First-principles data

* NaBa$_4$P$_3$O (I4/mcm): HSE06 theoretical direct band gap 1.79 eV, theoretical band gap including spin-orbit coupling 1.47 eV
* beta-Sn2P2O7 (P-1): HSE06 theoretical direct band gap 4.50 eV, theoretical band gap including spin-orbit coupling 4.43 eV, theoretical smallest same-k valence-to-conduction gap with SOC 4.48 eV
* C$_5$H$_3$N$_3$O$_2$ (P2$_1$/c): HSE06 theoretical direct band gap 4.11 eV, theoretical band gap including spin-orbit coupling 4.11 eV
* DyI$_2$Cl (C2/m): r2SCAN+rVV10 (remark: 4f levels left out) theoretical direct band gap 3.31 eV, theoretical band gap including spin-orbit coupling 3.05 eV, theoretical smallest same-k valence-to-conduction gap with SOC 3.16 eV
* Ag$_3$AmF$_7$ (Cm): HSE06 theoretical direct band gap 1.65 eV
* C8H7Cl2N3S (P-1): HSE06 theoretical direct band gap 3.04 eV, theoretical band gap including spin-orbit coupling 2.93 eV
* MgGaON (Pca21): HSE06 theoretical direct band gap 3.45 eV, theoretical band gap including spin-orbit coupling 3.43 eV
* Ti$_3$VSb$_2$(PO$_4$)$_6$ (R3): HSE06 theoretical direct band gap 0.98 eV, theoretical band gap including spin-orbit coupling 0.96 eV
* CdI2-type tin diselenide: B3LYP (remark: it relaxed far from the starting structure) theoretical direct band gap 2.15 eV [experimental value: smallest direct gap = 1.62 eV (CdI2 type, single crystal, 300 K, forbidden direct transitions, optical absorption edge)]
* K$_2$ZnO$_2$ (Ibam): HSE06 theoretical direct band gap 3.71 eV, theoretical band gap including spin-orbit coupling 3.71 eV
* CaLaGa$_3$O$_7$ (Cmm2): HSE06 theoretical direct band gap 5.02 eV, theoretical band gap including spin-orbit coupling 5.02 eV
* Sr$_2$P$_7$Br (P2$_1$3): HSE06 theoretical direct band gap 2.86 eV, theoretical band gap including spin-orbit coupling 2.83 eV
* SrTi$_2$O$_5$ (Pmmn): HSE06 theoretical direct band gap 4.94 eV, theoretical band gap including spin-orbit coupling 4.94 eV, crystallographic density D$_x$ 3.93 g/cm³, signed distance to the hull of all other phases (positive above) -7 meV per atom
* K$_2$SeS$_2$O$_6$ (P2$_1$/c): HSE06 theoretical direct band gap 4.41 eV, theoretical band gap including spin-orbit coupling 4.41 eV
* molybdite (molybdenum trioxide): HSE06 theoretical direct band gap 4.24 eV, theoretical band gap including spin-orbit coupling 3.28 eV [experimental value: optical gap = 3.05 eV (direct edge, optical spectra); MoO3 (orthorhombic alpha-MoO3, Pnma): smallest direct gap = 3.2 eV (nanostructure, diffuse reflectance spectroscopy)]
* FrCrMo$_2$O$_8$ (P$\bar{3}$m1): HSE06 theoretical direct band gap 4.35 eV, theoretical band gap including spin-orbit coupling 4.18 eV
* Mn$_3$Sb(PO$_4$)$_4$ (Pm): r2SCAN+U theoretical direct band gap 0.43 eV, theoretical band gap including spin-orbit coupling 0.37 eV
* kesterite copper zinc silicon sulfide: HSE06 theoretical direct band gap 2.99 eV [experimental value: Cu2ZnSiS4 (wurtz-stannite, Pmn21): smallest direct gap = 3.39 eV (single crystal, E perpendicular to c, extrapolated to 0 K, piezoreflectance)]
* Sr$_2$SnSe$_3$ (C2/c): r2SCAN+rVV10 theoretical direct band gap 1.87 eV, theoretical band gap including spin-orbit coupling 1.84 eV
* BSeF (Pm): r2SCAN+rVV10 theoretical direct band gap 3.80 eV
* Mg$_2$Co$_3$O$_8$ (P$\bar{1}$): r2SCAN+U theoretical direct band gap 1.54 eV
* pyrite-type osmium disulfide (Pa$\bar{3}$), based on the r2SCAN crystal structure: QSGW theoretical direct band gap 1.41 eV
* Rb$_2$LiScCl$_6$ (Fm$\bar{3}$m): HSE06 theoretical direct band gap 5.35 eV
* Fe$_2$OBr$_3$ (C2/m): HSE06 theoretical direct band gap 1.73 eV